{"formula": "CsSr(N3)3", "sg": "No. 15", "xc": "hybrid DFT (HSE06)", "optical dielectric constant": 2.76, "refractive index n": 1.66, "Δn": 0.327, "reflectance R (hν < Eg)": 0.062, "electronic polarisability [Å³ per formula unit]": 16.1}
{"formula": "BaAgInSe3", "sg": "No. 11", "case": "holes", "xc": "HSE06+SOC", "maximum PF/τ at 300 K [×10¹⁰ W/(m K² s)]": 6.7, "maximum PF/τ at 600 K [×10¹⁰ W/(m K² s)]": 13, "maximum PF/τ at 900 K [×10¹⁰ W/(m K² s)]": 16}
{"formula": "Y4ScMg3", "sg": "No. 123", "xc": "DFT (r2SCAN)", "plasma frequency [eV]": 2.18, "root-mean-square Fermi velocity [×10⁵ m/s]": 2.12, "ρλ [×10⁻¹⁶ Ω m²]": 24.3, "minimum plasma frequency [eV]": 1.31, "maximum plasma frequency [eV]": 2.51, "ρ × λ (best axis) [×10⁻¹⁶ Ω m²]": 18.7}
{"formula": "Ag6Ga2Al", "sg": "P-1", "xc": "DFT (r2SCAN)", "real part of the dielectric function at 633 nm": -18, "imaginary part of the dielectric constant at a wavelength of 633 nm": 20}
{"formula": "Li2ZnSnSe4", "sg": "No. 121", "case": "(103) facet", "xc": "r2SCAN+rVV10", "specific surface energy [J/m2]": 0.63}
{"formula": "HfTa2Te2", "sg": "No. 107", "case": "(001) facet", "xc": "r2SCAN+rVV10", "specific surface energy [J/m2]": 0.25}
{"formula": "TiV2Ga3", "sg": "No. 65", "xc": "WC", "calculated VBM–CBM gap [eV]": 0.00}
{"formula": "Pd6PtAg", "sg": "No. 225", "xc": "DFT (r2SCAN)", "CIE 1976 lightness": 86, "a*": 1, "C*": 3}
{"formula": "half-Heusler ScNiSb", "xc": "DFT (r2SCAN)", "phonon free energy Fph(50 K) [meV/atom]": 34, "phonon free energy Fph(100 K) [meV/atom]": 31, "phonon free energy Fph(200 K) [meV/atom]": 16, "phonon free energy Fph(298 K) [meV/atom]": -11, "phonon free energy Fph(600 K) [meV/atom]": -134, "phonon free energy Fph(1000 K) [meV/atom]": -357}
{"formula": "Ti6Pd5Al", "sg": "No. 71", "xc": "DFT (r2SCAN)", "average Bader volume per Ti atom [Å³]": 11.2, "average Bader volume per Pd atom [Å³]": 21.1, "average Bader volume per Al atom [Å³]": 13.8}
{"formula": "MgAs4", "sg": "No. 92", "case": "temperature: 300, bands: hse06, carriers: holes, doping: 19", "xc": "perturbation theory (r2SCAN)", "electronic contribution to the dielectric constant as entered in AMSET": 11.2}
{"formula": "MgZrNiIr", "sg": "No. 216", "xc": "DFT (r2SCAN)", "E_form [eV/atom]": -0.58}
{"formula": "TiMo3As4", "sg": "Pm", "xc": "DFT (r2SCAN)", "mean atomic volume [Å3/atom]": 16.5}
{"formula": "Lu2Ru2O7", "sg": "Fd-3m", "xc": "r2SCAN shifted to the HSE06 gap", "refractive index extrapolated to infinite wavelength": 2.58, "optical dielectric constant": 6.67, "refractive index at a wavelength of 589 nm": 2.89, "lowest photon energy with direct absorption coefficient α_dir ≥ 1 μm⁻¹ [eV]": 1.86, "calculated excess of the optical onset over the energy gap [eV]": 0.30, "lowest photon energy with direct absorption coefficient α_dir ≥ 10 μm⁻¹ [eV]": 2.06}
{"formula": "rock-salt PrAs", "xc": "DFT-PBE", "mean atomic volume [Å3/atom]": 28.2, "experimental value": "volume 26.96 Å³/atom (diffraction)"}
{"formula": "LiSrRhF6", "sg": "No. 149", "xc": "DFT (r2SCAN)", "EFG tensor eigenvalue Vzz for Li [×10²¹ V/m²]": -0.016, "asymmetry parameter of the electric field gradient at Li": 0.00, "Li NQCC (absolute value) [MHz]": 0.016, "highest-frequency Li NQR line [MHz]": 0.008, "EFG tensor eigenvalue Vzz for Sr [×10²¹ V/m²]": -5.07, "asymmetry parameter of the electric field gradient at Sr": 0.00}
{"formula": "rock-salt SrTe", "sg": "No. 225", "case": "free carriers (electrons)", "xc": "r2SCAN+SOC", "S (600 K, doping 1e+18 cm⁻³) [uV/K]": -572, "S (600 K, doping 1e+19 cm⁻³) [uV/K]": -375, "S (600 K, doping 1e+20 cm⁻³) [uV/K]": -187, "S (600 K, doping 1e+21 cm⁻³) [uV/K]": -56}
{"formula": "Rb3CuI2", "sg": "No. 71", "xc": "SG4", "calculated minimum direct band gap [eV]": 2.342}
{"formula": "Fe2Ni3", "sg": "No. 139", "xc": "DFT (r2SCAN)", "modulus of rigidity (G) [GPa]": 89, "tensile modulus [GPa]": 232}
{"formula": "tetragonal MnCuAs", "case": "(100) facet, top layer MnCuAs, then MnCuAs", "xc": "DFT (r2SCAN)", "direction-averaged surface stress (tensile positive) [N/m]": 0.4}
{"formula": "MnPd2Pt5", "sg": "No. 139", "xc": "DFT (r2SCAN)", "σ_abs/V for a small spherical nanoparticle in water at λ = 400–700 nm [μm²/μm³]": 13, "σ_abs/V for a small spherical nanoparticle in water at λ = 700–1350 nm [μm²/μm³]": 2.8}
{"formula": "Ca2Zn2Ga3", "sg": "No. 12", "xc": "DFT (r2SCAN)", "Zn 3d orbital occupancy per atom": 10, "centroid of the occupied Zn 3d PDOS (EF = 0) [eV]": -7.42, "Ga 4s orbital occupancy per atom": 1.3, "centroid of the occupied Ga 4s PDOS (EF = 0) [eV]": -6.40, "Ga 4p orbital occupancy per atom": 3.0, "centroid of the occupied Ga 4p PDOS (EF = 0) [eV]": -2.72}
{"formula": "orthorhombic As2O5 (100) on a tetragonal Ga2AsP (001) [zincblende (100)] substrate", "xc": "r2SCAN+rVV10 with HSE06 band edges", "band offset VBM(As2O5) − VBM(Ga2AsP) [eV]": -3.83, "band offset CBM(As2O5) − CBM(Ga2AsP) [eV]": -1.80}
{"formula": "Fm-3m Tl2PtCl6(110) on F-43m CdS(110)", "xc": "r2SCAN+rVV10 with HSE06 band edges", "band offset VBM(Tl2PtCl6) − VBM(CdS) [eV]": -0.941, "band offset CBM(Tl2PtCl6) − CBM(CdS) [eV]": -0.491}
{"formula": "ZnScRhO4", "sg": "No. 74", "xc": "r2SCAN+SOC", "remark": "The undoped crystal's own electrons and holes change the coefficient by 10 μV/K or more up to 10¹⁸ per cm³ at 900 K, and the second set's often at heavier doping and lower temperature too. Those values hang on the gap, and on giving electrons and holes the same relaxation time. r2SCAN usually makes a gap too narrow. HSE06 gives these bands a gap of 2.66 eV", "intrinsic electrical conductivity divided by the relaxation time at 600 K [×10¹⁸ per Ω m s]": 6.7e-05, "intrinsic electrical conductivity divided by the relaxation time at 900 K [×10¹⁸ per Ω m s]": 0.0058}
{"formula": "InGa3Tl4Se8", "sg": "P3m1", "case": "+1% biaxial strain in the (0001) plane, other dimensions held", "xc": "rev-vdW-DF2", "calculated VBM–CBM gap [eV]": 0.00}
{"formula": "I-42d AgGaTe2(101) on Pnnm RuP2(010)", "xc": "r2SCAN+rVV10", "W_sep [J/m2]": 0.94, "shortest nearest-neighbour distance across the interface [Å]": 2.35, "interface dipole Δ [eV]": -0.32}
{"formula": "Sr2AuIn8", "sg": "P4/mmm", "xc": "DFT (r2SCAN)", "average Bader volume per Sr atom [Å³]": 19.1, "average Bader volume per Au atom [Å³]": 26.5, "average Bader volume per In atom [Å³]": 28.7}
{"formula": "Cu3ZrO5", "sg": "P2/c", "xc": "DFT (r2SCAN)", "E_form [eV/atom]": -1.68}
{"formula": "Na2LiPuCl6", "sg": "No. 146", "xc": "r2SCAN+rVV10", "absolute value of the spin moment μS at the Pu site (SOC included) [μ_B]": 4.53, "total ms (with SOC) [μB per formula unit]": 4.85}
{"formula": "LaZrPd4Al2", "sg": "No. 187", "xc": "DFT (r2SCAN)", "imaginary part of the interband dielectric function at 0.5 eV": 71, "imaginary part of the interband dielectric function at 0.75 eV": 32, "imaginary part of the interband dielectric function at 1 eV": 23, "imaginary part of the interband dielectric function at 1.25 eV": 16, "imaginary part of the interband dielectric function at 1.5 eV": 12, "imaginary part of the interband dielectric function at 2 eV": 11}
{"formula": "Gd3YAu4", "sg": "No. 25", "xc": "DFT (r2SCAN)", "mean atomic volume [Å3/atom]": 24.3}